GaAl3P2Sb2 in R3m, No. 160, sheared by +3.6% between the [11-20] and [1-100] axes
functional: GAM
remark: without LO-TO splitting
highest optical phonon frequency at Γ: 422 cm-1

Pt3Al in Pm-3m, -0.75% uniaxial strain along [111]
functional: r²SCAN
remark: without LO-TO splitting
highest optical phonon frequency at Γ: 218 cm-1

VNi2Si2 (vanadium nickel silicide) in I4/mmm, No. 139
functional: HISS
remark: without LO-TO splitting
highest optical phonon frequency at Γ: 582 cm-1

CaNi4O8 (calcium nickel oxide) in R-3m, No. 166, +0.5% (0001) biaxial strain
functional: r²SCAN
remark: without LO-TO splitting
highest optical phonon frequency at Γ: 638 cm-1

rocksalt MnO in Fm-3m, No. 225
functional: r2SCAN+U
remark: without LO-TO splitting
highest optical phonon frequency at Γ: 256 cm-1
experiment: highest zone-centre phonon = 292 cm⁻¹ (antiferromagnetic, rhombohedrally distorted rocksalt, single crystal, 5 K, far-infrared reflectivity)

Fe2Co2Ni5 intermetallic in C2/m, No. 12
functional: MACE-MPA-0 (machine-learned potential)
remark: without LO-TO splitting
highest optical phonon frequency at Γ: 244 cm-1

Cs2TlFeF6 in Fm-3m
functional: r2SCAN+U
remark: without LO-TO splitting
highest optical phonon frequency at Γ: 511 cm-1

TiSi3C4 in Amm2
functional: GFN1-xTB (tight binding)
remark: without LO-TO splitting
highest optical phonon frequency at Γ: 734 cm-1